Calculated properties

When Ba2InSbSe5 (Cmc21, #36) is calculated with HSE06+D3, the magnetic moment is 0.0 Bohr magnetons per atom.

We ran r2SCAN meta-GGA on BaCo2Ga6Al3 (P6/mmm, #191) and found that its volume is 17 Å³ per atom.

When MoAlB MAB phase (Cmcm, #63) is calculated with DFT (PBEsol), the theoretical energy band gap is 0.0 eV. Experiment gives it a band gap of 0 eV (a metal, no gap).

When Mg2NiPtSn2 (P-4m2) is calculated with r²SCAN, for the best-conducting or the mean polarisation, the energy ħω_pl of the lowest plasma resonance (highest-conductivity or mean polarisation) is 14.73 eV.

We ran DFT (PBE) on KVF3 (P-1, #2) and found that its volume is 17 Å³ per atom. As measured, KVF3 (Pm-3m) has a volume of 14.10 Å³/atom (diffraction).

When AgMnF3 (I4/mcm, #140) (start: HSE06) is calculated with G₀W₀@HSE06, the G0W0 quasiparticle band gap with an HSE06 starting point is 4.38 eV, the G0W0/HSE06 lowest spin-allowed direct bandgap is 4.44 eV, the CBM spin splitting ΔE_CBM (G₀W₀/HSE06) is 0.00 eV and the VBM exchange splitting ΔEex (G₀W₀/HSE06) is 0.00 eV.

When UPtAs (P63/mmc, #194) is calculated with r2SCAN meta-GGA, the ΔHf is -1.0 eV/atom.

We ran DFT (PBE) on CeSF (P4/nmm) and found that its density ρ is 5.73 g/cc, its energy above the lowest-energy combination of other phases is -24 meV atom⁻¹ and its atomization energy per atom is 5.79 eV/atom. As measured, CeSF (P4/nmm) has a density of 5.678 g/cm³ (tetragonal PbFCl type, X-ray density).

When tetragonal double perovskite Cs2AgAuCl6 is calculated with r²SCAN, averaged at 300 K, the average hole effective mass is 0.638 m₀.

We ran r²SCAN, of the electrons alone, at long wavelengths on La3AgGeS7 (P63, #173) and found that its refraction index is 2.590 and its birefringence is 0.006.

We ran r2SCAN meta-GGA on Sm3Ga5HfO14 (P1) and found that its B0 is 145 GPa.

We ran r2SCAN meta-GGA on KLi(NO3)2 (P-4, #81) and found that its static relative permittivity is 6.

We ran PET-OMAD-S (machine-learned potential) on NiAs-type PtSn (P63/mmc, #194) (2 GPa) and found that its B0 is 145 GPa.

We ran scattering in proportion to the density of states in r²SCAN with spin-orbit coupling on kesterite Cu2ZnGeS4 (I-4) (temperature: 300, doping: 20) and found that its n-type Seebeck coefficient S (n = 10²⁰ cm⁻³, T = 300 K, scattering rate ∝ DOS) is 3 μV K⁻¹ and its p-type Seebeck coefficient S (10²⁰ cm⁻³, 300 K, DOS-proportional scattering) is 98 μV K⁻¹.

When NaBaCl3 (Cmcm, #63) is calculated with r²SCAN+rVV10, the magnetic moment is 0.0 Bohr magnetons per atom.

We ran a learned potential, at 300 K with vibrations, on a structure that the potential relaxed and DFT didn't on SrCaSn (Pnma, #62) and found that its vibrationally corrected equilibrium volume at 300 K (machine learning interatomic potential) is 34.74 Å³ per atom. As measured, SrCaSn (Pnma) has a volume of 35.12 Å³/atom (diffraction).